Calculated properties

formula	symmetry	method	result	observed
CsNaFe2I8	P-3	r2SCAN+U+rVV10	elastic stiffness constant C11 21.6 GPa; elastic stiffness constant C12 9.0 GPa; elastic stiffness constant C13 7.2 GPa; elastic stiffness constant C33 19.7 GPa; elastic stiffness constant C44 5.9 GPa; elastic stiffness constant C14 0.6 GPa	-
Ge6NbZr2	C222	r2SCAN	elastic stiffness constant C11 260 GPa; elastic stiffness constant C12 53.3 GPa; elastic stiffness constant C13 55.2 GPa; elastic stiffness constant C22 255 GPa; elastic stiffness constant C23 57.8 GPa; elastic stiffness constant C33 341 GPa	-
Ge3Ir4TaY2	P-4m2	r2SCAN	elastic stiffness constant C11 230 GPa; elastic stiffness constant C12 154 GPa; elastic stiffness constant C13 146 GPa; elastic stiffness constant C33 264 GPa; elastic stiffness constant C44 44.9 GPa; elastic stiffness constant C66 85.3 GPa	-
Be	P63/mmc	r2SCAN	elastic stiffness constant C11 330 GPa; elastic stiffness constant C12 27.5 GPa; elastic stiffness constant C13 2.9 GPa; elastic stiffness constant C33 401 GPa; elastic stiffness constant C44 174 GPa	C11 = 292.3 GPa (hcp, single crystal, 298 K), C12 = 26.7 GPa (hcp, single crystal, 298 K), C13 = 14 GPa (single crystal, 300 K), C33 = 336.4 GPa (hcp, single crystal), C44 = 162.5 GPa (hcp, single crystal, 298 K)
C30H22	P-1	r2SCAN+rVV10	elastic stiffness constant C45 -1.4 GPa; elastic stiffness constant C46 0.0 GPa; elastic stiffness constant C56 2.3 GPa	-
CsCl-type CdGd	-	r2SCAN	elastic stiffness constant C11 73.2 GPa; elastic stiffness constant C12 49.5 GPa; elastic stiffness constant C44 41.6 GPa	-
Ba2GaS5Ti	Cmc21	r2SCAN+rVV10	elastic stiffness constant C44 20.4 GPa; elastic stiffness constant C55 42.7 GPa; elastic stiffness constant C66 34.5 GPa	-
Pd4Sn3Y2Zn	P-4m2	r2SCAN	elastic stiffness constant C11 126 GPa; elastic stiffness constant C12 85.2 GPa; elastic stiffness constant C13 107 GPa; elastic stiffness constant C33 142 GPa; elastic stiffness constant C44 25.1 GPa; elastic stiffness constant C66 24.1 GPa	-